DFT results

Cr4ZrSc (space group I-4m2)
functional: DFT-r2SCAN
plasma frequency: 2.50 eV
RMS Fermi velocity: 1.94 ×10⁵ m/s
electrical resistivity times electron MFP: 16.9 ×10⁻¹⁶ Ω m²
ωp,min: 2.07 eV
max. plasma freq.: 3.19 eV
product of resistivity and electron mean free path along the most favourable axis: 10.6 ×10⁻¹⁶ Ω m²

Ni3Si (space group Pm-3m), +4.5% shear strain between [110] and [001]
functional: DFT-PBEsol
density of states N(E) averaged over approximately EF ± 0.2 eV: 0.549 states/eV per atom
mean Fermi speed: 1.526 10⁵ m/s
strain energy: 9.683 meV atom⁻¹
shearing stress (τ): 6.661 GPa

rock-salt CdTe
functional: r2SCAN+rVV10
average volume per atom: 27.6 Å3/atom
experiment: CdTe (F-43m): volume = 34.01 Å³/atom (diffraction)

ordered Mg1.5Zn0.5Ag (space group Cmmm)
functional: DFT-r2SCAN
electronic density of states at the Fermi level N(EF): 0.26 per eV per atom

Cd3GeS3Te (space group Amm2), -1.5% biaxial strain in the (001) plane
functional: DD-r2SCANH
computed Eg^dir: 2.223 eV

Hf2ScCa3As6 (space group C2/m)
functional: DFT-r2SCAN
real part of the dielectric function at 633 nm: 6.2
optical dielectric constant (imaginary part, 633 nm): 13

Pb2SnSeS2 (space group C2/c)
functional: MACE-MPA-0 (machine-learned potential)
E_form: -0.50 eV atom⁻¹

Ti6Nb2VZn3 (space group Cmmm), +1.2% biaxial strain in the (001) plane
functional: DFT-PBEsol
lowest Γ-point phonon frequency excluding acoustic modes (imaginary reported as negative): 54.42 cm^-1

Th2Se5 (space group Pbcn)
functional: DFT-r2SCAN
average QTAIM atomic volume of Th: 21.0 Å3
average QTAIM atomic volume of Se: 26.2 Å3

HfTiSn (space group P63/mmc)
functional: DFT-r2SCAN
plasma frequency: 1.27 eV
RMS Fermi velocity: 2.90 ×10⁵ m/s
electrical resistivity times electron MFP: 97.4 ×10⁻¹⁶ Ω m²
ωp,min: 1.00 eV
max. plasma freq.: 1.70 eV
product of resistivity and electron mean free path along the most favourable axis: 58.4 ×10⁻¹⁶ Ω m²

Ga2NiRhBa (space group I-4m2)
functional: PET-OMat-S (machine-learned potential)
stiffness matrix element C44: 33.66 GPa
Poisson's ratio (Voigt–Reuss–Hill average): 0.303
longitudinal sound velocity vl (polycrystalline): 3.492 km/s
isotropic aggregate VS: 1.858 km/s
Debye temperature derived from elastic moduli: 223.9 K

Be2PbK2F8 (space group R-3m)
functional: DFT-r2SCAN
electric field gradient Vzz at K: -1.51 ×10²¹ V/m²
EFG asymmetry parameter η at the K site: 0.00
magnitude of e²qQ/h at the K site: 2.20 MHz
frequency of the uppermost K NQR line: 1.10 MHz
electric field gradient Vzz at Pb: -17.4 ×10²¹ V/m²
EFG asymmetry parameter η at the Pb site: 0.00

TlGeS2 (space group Pnma), F on S's site, site 4c at 0.01 0.25 0.92, in the growth that favours it most
functional: r2SCAN+rVV10 with HSE06 band edges
formation energy in the +1 charge state with the Fermi level at the valence band maximum: -0.48 eV
formation energy in the -1 charge state with the Fermi level at the valence band maximum: 1.96 eV

Rh2IrSn4 (space group C2/m)
functional: DFT-r2SCAN
computed bandgap: 0.00 eV

Al4Ti2Y (space group I4/mmm)
functional: DFT-r2SCAN
E_form: -0.48 eV atom⁻¹

GeAs2O4 (space group P2_1/c), point defect As(i)
functional: r2SCAN with HSE06 band edges
remark: further charges may be stable
zero-phonon line for hole capture in charge state -3: 2.32 eV
Franck-Condon shift dFC for capture of a hole by a center of charge -3: 0.99 eV
peak photon energy emitted if hole capture by the -3 charge state is radiative: 1.33 eV
emission FWHM at 300 K for hole capture in charge state -3: 0.57 eV